Simulation summary

With r2SCAN+SOC, we obtain for HgBe3S3Se (space group P3m1) a V/N of 17.6 Å3/atom.

Calculations on Cu2SrGeS4 (space group I-42m) with HSE06+D3 yield a V/N of 19.4 Å3/atom. In experiments on Cu2SrGeS4 (P32), the volume is 20.81 Å³/atom (diffraction).

Calculations on Ru4Ba4As3PF4 (space group I4mm) with PET-MAD-S 1.6 (machine-learned potential) yield a V/N of 20.4 Å3/atom.

Calculations on PdPtTa2 (space group Cmmm) (+1.5% biaxial strain in the (001) plane) with HSEsol yield a V/N of 16.0 Å3/atom.

With r2SCAN0, we obtain for Sc2MgO4 (space group Fd-3m) a V/N of 11.8 Å3/atom.

Calculations on beta-PbO (space group Pbcm) (at 0.5 GPa) with HSE06+D3 yield a V/N of 19.5 Å3/atom. Experiment gives PbO (Pbcm) at ambient pressure a volume of 19.08 Å³/atom (diffraction).

With GGA-PBEsol, we obtain for PdPtMn6 (space group Fm-3m) a V/N of 11.5 Å3/atom.

With r2SCAN-L, we obtain for BiIn (space group Fm-3m) a V/N of 31.2 Å3/atom. In experiments on BiIn (P4/nmm), the volume is 29.88 Å³/atom (diffraction).

Calculations on Ca2Ag2ZnNi7 (space group Pm) with r²SCAN yield a V/N of 14.1 Å3/atom.

With GGA-PBEsol, we obtain for AgCs2Sb (space group Cmcm) a V/N of 40.1 Å3/atom.

With rVV10, we obtain for FeC2N2S2 (space group C2/m) (-0.75% uniaxial strain along [100]) (remark: not the ground state) a V/N of 16.5 Å3/atom. Measurements on unstrained FeC2N2S2 (C2/m) find a volume of 16.92 Å³/atom (10 K, diffraction).

Calculations on ZrYBa2O6 (space group C2/m) (at 20 GPa) with MACE-MPA-0 (machine-learned potential) yield a V/N of 14.3 Å3/atom.

With r²SCAN, we obtain for InAgCoLa2 (space group P4/mmm) a V/N of 26.9 Å3/atom.

Calculations on HgAs2 (space group I4_122) with GGA-PBEsol yield a V/N of 25.3 Å3/atom.

With r²SCAN, we obtain for AgGa(SeO4)2 (space group P-3) a V/N of 12.8 Å3/atom.

Calculations on L21 AlCo2Ti with DFT-LDA (remark: doubtful) yield a V/N of 11.6 Å3/atom.

With SevenNet-0 (machine-learned potential), we obtain for Al2Mo6C (space group I4/mmm) a V/N of 14.6 Å3/atom.

With rMS-RPBEl, we obtain for Sr2Se3 (space group P-1) a V/N of 31.5 Å3/atom.

With BLYP, we obtain for SrCu2Sn2 (space group C2/m) a V/N of 24.6 Å3/atom.

Calculations on BeZr2BN (space group R3m) with r²SCAN yield a V/N of 11.7 Å3/atom.

Calculations on Al5Mn2Zr (space group I4/mmm) with r²SCAN yield a V/N of 15.3 Å3/atom.

With r²SCAN, we obtain for RbLiLa2O4 (space group Cmcm) a V/N of 17.3 Å3/atom.

Calculations on VNbCrO6 (space group P4_2nm) with r2SCAN+U yield a V/N of 10.5 Å3/atom.

With HSE06+D3, we obtain for Ca2TeBrCl (space group R3m) a V/N of 29.4 Å3/atom.

With r²SCAN, we obtain for Sn4Ag (space group Ccce) a V/N of 25.8 Å3/atom.

With Stillinger-Weber (force field), we obtain for Cd2HgS2Se (space group Imm2) a V/N of 25.9 Å3/atom.

Calculations on alpha-V2O5 (+1% biaxial strain in the (001) plane) with MACE-MPA-0 (machine-learned potential) (remark: doubtful: it relaxed to a cell whose proportions differ from the given one's by over 8%) yield a V/N of 14.4 Å3/atom. In experiments on unstrained V2O5 (Pmmn), the volume is 12.91 Å³/atom (diffraction).

With r²SCAN, we obtain for Ga2Pd3Y (space group P6/mmm) a V/N of 17.5 Å3/atom.

Calculations on Li2CuHgCl6 (space group P1) with r²SCAN yield a V/N of 21.9 Å3/atom.

With r²SCAN, we obtain for NaCu2(SO4)2(OH)·H2O (space group Cm) a V/N of 9.9 Å3/atom.

Calculations on In2TaTi3 (space group P4/mmm) with GGA-PBEsol yield a V/N of 18.0 Å3/atom.

With r2SCAN+U, we obtain for CoCeLi2O4 (space group I-42m) a V/N of 10.9 Å3/atom.